InPbIO6 in P312
functional: r²SCAN+rVV10
hole effective mass (harmonic mean over directions): 0.650 m0

Ba4YBiO8 in Cmmm
functional: r2SCAN
remark: doubtful
hole effective mass (harmonic mean over directions): 3.495 m0

Mg3HgZnS5 in R3m
functional: PBEsol
hole effective mass (harmonic mean over directions): 0.458 m0

Lu2MoO6 in I-42m
functional: mBEEF
remark: doubtful
hole effective mass (harmonic mean over directions): 2.013 m0

Cs4Na4Po3Te in I4mm
functional: r2SCAN
hole effective mass (harmonic mean over directions): 0.882 m0
maximum zone-centre vibrational frequency of the computational cell: 171.5 cm-1
formation energy referenced to the P4/nmm phases of CsNaPo and CsNaTe: 1.069 meV atom⁻¹

Ca2Si3GeO10 in P-1
functional: r²SCAN+rVV10
remark: doubtful
hole effective mass (harmonic mean over directions): 2.672 m0

SrBi2O4 in C2/m, -3% biaxial strain in the (100) plane
functional: r²SCAN+D3(BJ)
remark: doubtful
hole effective mass (harmonic mean over directions): 1.334 m0

strontium metavanadate in C2/m
functional: PBEsol+U
remark: doubtful
hole effective mass (harmonic mean over directions): 7.274 m0

Ti2Pt2GeSi in R3m
functional: TASK
hole effective mass (harmonic mean over directions): 0.641 m0

KSrHgP in F-43m
functional: HLE16
hole effective mass (harmonic mean over directions): 0.414 m0

YInSe3 in P21/m
functional: PBEsol
hole effective mass (harmonic mean over directions): 0.400 m0
VRH shear modulus G: 9.70 GPa
Young's modulus E in the Hill approximation: 25.78 GPa
polycrystalline Poisson's ratio ν (Hill average): 0.329
longitudinal wave speed cL in a polycrystal: 2.766 km s⁻¹

MgHgZn2Se4 in I-42m
functional: r2SCAN
hole effective mass (harmonic mean over directions): 0.311 m0

Ag2PtI3Br in Amm2
functional: SCAN
hole effective mass (harmonic mean over directions): 0.992 m0

Ag6TaNbS8 in P-4m2
functional: r²SCAN+D3(BJ)
hole effective mass (harmonic mean over directions): 0.751 m0

delafossite CuAlO2 in R-3m
functional: LAK
hole effective mass (harmonic mean over directions): 2.805 m0
experimental value: hole mass = 0.9 m_e (delafossite 3R, single crystal, in the basal plane, 300 K, ARPES)

Cs2HgIBr3 in Immm
functional: r2SCAN
hole effective mass (harmonic mean over directions): 0.471 m0

InAl3Sb2P2 in P3m1
functional: MS2
hole effective mass (harmonic mean over directions): 0.280 m0

AuBO2 in C2/c
functional: MGGAC
hole effective mass (harmonic mean over directions): 1.935 m0

Ca3ZnTaNbO9 in P3m1
functional: PBEsol
remark: doubtful
hole effective mass (harmonic mean over directions): 0.885 m0

hexagonal La2O3 in P-3m1, +3% shear strain between [1-100] and [0001]
functional: r2SCAN
remark: doubtful
hole effective mass (harmonic mean over directions): 1.625 m0

Cd2Al3GaS8 in C2
functional: mBEEF
remark: doubtful
hole effective mass (harmonic mean over directions): 0.997 m0

AuCuAl2Te4 in I-42m
functional: r2SCAN
hole effective mass (harmonic mean over directions): 0.225 m0

Bi4STe5 in Cm, +0.75% shear strain between [010] and [001]
functional: rev-vdW-DF2
hole effective mass (harmonic mean over directions): 0.122 m0
energy relative to the unstrained structure: 0.147 meV atom⁻¹
shear stress: 0.186 GPa

B4AsBi3 in I-42m
functional: HSE06
hole effective mass (harmonic mean over directions): 0.171 m0

alpha-silver gallium oxide
functional: r²SCAN+D3(BJ)
remark: doubtful
hole effective mass (harmonic mean over directions): 0.701 m0

C4H3BrN2 in P21/c
functional: r²SCAN+D3(BJ)
hole effective mass (harmonic mean over directions): 1.868 m0

SiGe5 in P63mc
functional: r2SCAN
hole effective mass (harmonic mean over directions): 0.088 m0

BaSrTl2I6 in R3, +1.5% uniaxial strain along [0001]
functional: PBEsol+D3
remark: doubtful: it relaxed to a cell whose proportions differ from the given one's by over 8%
hole effective mass (harmonic mean over directions): 1.139 m0
energy relative to the unstrained structure: 0.068 meV atom⁻¹
applied uniaxial stress (σ > 0 for tension): 0.044 GPa

C16H24Br4CuN2 in C2, on the lattice of C16H24Cl4CuN2
functional: LDA
remark: doubtful
hole effective mass (harmonic mean over directions): 4.480 m0

tellurium tetrabromide in I41/amd
functional: r²SCAN+D3(BJ)
remark: doubtful
hole effective mass (harmonic mean over directions): 2.543 m0

MgGeSbAs in P-4, 2 + 2 superlattice
functional: SG4
hole effective mass (harmonic mean over directions): 0.134 m0

Ga4AlBP6 in P3m1
functional: PBEsol
hole effective mass (harmonic mean over directions): 0.244 m0
VRH shear modulus G: 54.58 GPa
Young's modulus E in the Hill approximation: 136.7 GPa
second-order elastic constant C11: 165.5 GPa
second-order elastic constant C12: 55.47 GPa